Calculated properties

MnCo$_{2}$Al [P4$_{2}$/mmc, No. 131] by DFT (PBEsol) => formation energy -0.31 eV atom⁻¹; vs measured: MnCo2Al (alloy, Pm-3m): formation enthalpy -110.4 kJ/mol (298 K, high-temperature direct synthesis calorimetry)
SiGeO4 [Cmmm] by r2SCAN meta-GGA => formation energy -2.29 eV atom⁻¹
Y$_{2}$Sc$_{3}$Se$_{6}$ [C2/m, No. 12] by r2SCAN meta-GGA => formation energy -2.02 eV atom⁻¹
BaCdSe$_{2}$ [Pnma, No. 62] by HSEsol => formation energy -1.50 eV atom⁻¹